Calculated properties

r2SCAN+rVV10 run on InPb2AgS4 [#12] finished: calculated band gap = 0.91 eV
PET-OMAD-S (machine-learned potential) run on In [#139], under uniaxial strain of +3% in the [100] direction finished: volume = 25.7 Å^3/atom; vs measured: unstrained In (I4/mmm): volume 25.49 Å³/atom (diffraction)
GGA-PBEsol run on half-Heusler NiTiSi finished: hole effective mass (harmonic mean over directions) = 1.139 m₀, Hill shear modulus = 100.4 GPa, Young's modulus E in the Hill approximation = 252.0 GPa, elastic constant C11 = 289.2 GPa, elastic constant C12 = 112.0 GPa
r²SCAN run on InPtLi [#43] finished: density = 10.89 g/cm³, E_hull (compound itself excluded from the hull) = 69 meV atom⁻¹, atomisation energy per atom = 3.80 eV per atom, density of states at the Fermi energy = 0.27 per eV per atom
GW (G0W0@PBE) run on half-Heusler NiHfSi, at 4 gigapascals finished: calculated band gap = 1.32 eV
RPBE run on InPt2Pd2(21-1) [#12] finished: C adsorption energy (RPBE) = 2.35 eV
PBEsol, harmonic run on perovskite NaSbO3 [Pnma] finished: lowest zone-centre optic phonon wavenumber calculated with PBEsol (negative when imaginary) = 103 1/cm, ω_max(Γ) (PBEsol, no NAC) = 771 1/cm, minimum phonon wavenumber over wave vectors that double the unit cell (DFT-PBEsol, negative when imaginary) = 74 1/cm, PBEsol frequency of the most unstable phonon mode (negative, or 0 if no mode is unstable) = 0 1/cm, maximum phonon frequency (PBEsol) = 779 1/cm, PBEsol mean phonon frequency ⟨ω⟩ = 336 1/cm
r²SCAN run on PtFe6MnN2 [#123] finished: density = 8.98 g/cm³, atomisation energy per atom = 4.85 eV per atom, density of states at the Fermi energy = 0.521 per eV per atom
GGA-PBEsol run on YLaO3 [#156] (remark: doubtful) finished: hole effective mass (harmonic mean over directions) = 1.134 m₀
r²SCAN run on TaAgF6 [#132] finished: volume = 14.7 Å^3/atom; vs measured: volume 14.98 Å³/atom (diffraction)
GGA-PBEsol run on Ge2Si [I41/amd] finished: volume = 21.9 Å^3/atom
PBEsol+SOC run on Nb2MoCN2 [P-6m2] finished: DOS near E_F (about ±0.2 eV) = 0.310 states/eV per atom
r²SCAN run on Li3CsTe2 [#164] finished: volume = 28.9 Å^3/atom
r2SCAN+rVV10 run on TiSeS [#164] finished: density = 4.24 g/cm³, E_hull (compound itself excluded from the hull) = -2 meV atom⁻¹, atomisation energy per atom = 4.98 eV per atom, density of states at the Fermi energy = 0.12 per eV per atom
PBEsol, harmonic run on B2 PtSc, at: M finished: lowest zone-centre optic phonon wavenumber calculated with PBEsol (negative when imaginary) = 167 1/cm, ω_max(Γ) (PBEsol, no NAC) = 167 1/cm, minimum phonon wavenumber over wave vectors that double the unit cell (DFT-PBEsol, negative when imaginary) = 31 1/cm, PBEsol frequency of the most unstable phonon mode (negative, or 0 if no mode is unstable) = 0 1/cm, maximum phonon frequency (PBEsol) = 295 1/cm, PBEsol mean phonon frequency ⟨ω⟩ = 131 1/cm
PET-OMAD, quasi-harmonic to first order (on a structure that the potential relaxed and DFT didn't) run on delafossite CuCoO2 [R-3m] finished: average linear thermal expansion coefficient at room temperature (machine-learning potential) = 6.7 ppm/°C, linear thermal expansivity α averaged over 300–1000 K with a machine-learned force field = 8.4 ppm/°C, mean Grüneisen constant at room temperature using a machine-learned force field = 1.18, lattice thermal expansion coefficient (1/a)(da/dT) at room temperature with an ML potential = 9.9 ppm/°C, linear thermal expansivity parallel to b at room temperature (machine-learned force field) = 9.9 ppm/°C, linear thermal expansion coefficient α_c at room temperature calculated with a machine learning interatomic potential = 0.2 ppm/°C
LDA run on AlIn2As3 [#164] finished: elastic constant C33 = 105.2 GPa, elastic constant C44 = 43.47 GPa, VRH Poisson's ratio = 0.339, polycrystalline P-wave velocity = 4.306 km/s, aggregate shear-wave velocity V_S = 2.127 km/s, elastic Debye temperature θ_D = 259.4 K
r2SCAN, of the electrons alone, at long wavelengths run on Pa3NaO8 [#221] finished: birefringence = 0.000, index of refraction (n) = 2.310
AM05+SOC run on ThCr2Si2-type BaRu2As2 [I4/mmm] finished: DOS near E_F (about ±0.2 eV) = 0.367 states/eV per atom
r²SCAN run on AlRu2Ta3 [#123] finished: ΔE_f = -0.29 eV per atom
GGA-PBE run on ScGaN2 [#156], in the unit cell of GaAlN2 finished: calculated E_g (direct) = 3.237 eV
GGA-PBE run on wurtzite ZnSe finished: CBM effective mass = 0.09 m₀; vs measured: ZnSe (cubic, F-43m): electron mass 0.16 m_e
r2SCAN+rVV10 run on KGdGeTe4 [P21] finished: ΔE_f = -0.92 eV per atom
HSE06 run on Cs2Po [#225] finished: calculated smallest valence-to-conduction band separation at the same k-point = 2.61 eV
r²SCAN run on NpNiB4 [I4/mmm] finished: volume = 10.1 Å^3/atom
GGA-PBE run on Bi2HoO4Br [#123] finished: volume = 17.8 Å^3/atom; vs measured: volume 17.10 Å³/atom (diffraction)
r²SCAN run on La3InC [Pm-3m] finished: ΔE_f = -0.44 eV per atom
r²SCAN run on A15 Mo3Ge finished: volume = 15.0 Å^3/atom
r²SCAN run on Bi2Th [#129] finished: ρ_ph(300 K) along the best-conducting direction (r2SCAN) = 15.96 μΩ·cm
PBEsol+DMFT at 600 K with a fixed double counting run on MnVTi [#74], double counting: fixed, kelvin: 600 finished: share of the density of states projected onto magnetic ions at the poorer gap edge in dynamical mean-field theory (0 if there is no gap or a wide band sets it) = 0.0 %, average long-lived magnetic moment of the Mn atoms from DMFT = 0.3 Bohr magnetons
r2SCAN+rVV10 run on Sn2KSbTe4 [#166] finished: volume = 33.6 Å^3/atom
HSE06@PBE run on Bi2YO4F [#123] finished: calculated E_g (direct) = 2.543 eV